Calculations on ordered TaNiGe0.125Si0.875 (space group Pm) with r²SCAN yield a formation energy per atom of -0.6 eV per atom.

With PET-OMAD-S (machine-learned potential), we obtain for YTlSe2 (space group I4/mcm) (remark: without LO-TO splitting) a highest Γ-point phonon frequency of 224 cm-1.

Calculations on CoGeAs (space group Pmn21) with r²SCAN yield a volumetric mass density of 7.60 g cm⁻³, a decomposition energy ΔEd (compound minus competing phases) of 70 meV/atom, a cohesive energy per atom of 3.93 eV per atom and a N(EF) of 0.30 per eV per atom.

With AM05, we obtain for Zr2RuSi (space group P63/mmc) a formation energy per atom of -0.3 eV per atom.

With rVV10, we obtain for Co2W (space group Fd-3m) (remark: doubtful: it includes the strain energy of another functional's geometry) a formation energy per atom of 0.0 eV per atom.

Calculations on Au2SrSi2 (space group I4/mmm) with r²SCAN yield a clean-limit coherence length (r2SCAN) of 1290 nm, a defect-free London length λL with the r2SCAN functional of 42 nm, a r2SCAN-calculated λ × mean-squared phonon energy of 205 meV² and an Allen-Dynes logarithmic average frequency ωln calculated with the r2SCAN functional of 12.2 meV.

Calculations on MnBi2Ba2O6 (space group Imm2) with r²SCAN yield a volumetric mass density of 7.34 g cm⁻³, a decomposition energy ΔEd (compound minus competing phases) of 141 meV/atom, a cohesive energy per atom of 4.64 eV per atom and a N(EF) of 0.11 per eV per atom.

With r2SCAN+D4, we obtain for mercury titanate (HgTiO3) (space group C2/m) a frequency of the lowest-lying optical mode of 61 cm-1, a highest phonon frequency at Γ with the non-analytical term correction of 799 cm-1, a combined spectral width of the hyperbolic regions of 501 cm-1 and a frequency of the softest polar mode of 118 cm-1.

As measured, unstrained CaF2 (Fm-3m) has a volume of 13.59 Å³/atom (298 K, diffraction). Calculations on CaF2 (space group Fm-3m) (-2% biaxial strain in the (001) plane) with GGA-PBE yield a V/N of 14 Å³/atom.

With PET-OMat-S (machine-learned potential), we obtain for TaTiCN (space group P3m1) a bulk modulus B of 265 GPa.

As measured, CuAlO2 (R-3m) has a thermal conductivity of 3.5 W/(m K) (delafossite, 298 K) and a thermal conductivity of 3.5 W/(m K) (delafossite, 298 K, bulk material). Calculations on delafossite copper aluminum oxide (space group R-3m) with GGA-PBEsol yield a softest optical mode frequency at q = 0 (negative if unstable) of 154.8 cm-1, an average κL at 300 K of 60.44 W/(m·K), an in-plane (⊥ c) lattice thermal conductivity at 300 K of 55.20 W/(m·K) and a Tr(κL)/3 at 300 K with zero isotopic mass variance of 61.29 W/(m·K).

Calculations on Ga3Ir2OsLa3 (space group P-62m) with r²SCAN yield an elastic shear modulus of 17 GPa and a Young's modulus E of 49 GPa.

In the lab, GaInO3 (β-Ga2O3 type, C2/m) shows a band gap of 3.3 eV (approximate). With GGA-PBE, we obtain for GaInO3 (space group Cm) a computed energy gap of 1.2 eV.

Calculations on CrB-type strontium monosilicide with r²SCAN yield an integrated solar absorptance A_sol of an optically flat surface of 64 %, a −ε′/ε″ (633 nm) of 0.00, a reflectance (633 nm) of 35 % and a daylight transmittance at a film thickness of 10 nm of 33 %.

Calculations on FeK4O3 (space group R3) with r2SCAN+rVV10 yield a formation energy per atom of -1.4 eV per atom.

With r²SCAN, we obtain for IrReTaSc (space group F-43m) a net spin moment of 0.0 μ_B/atom.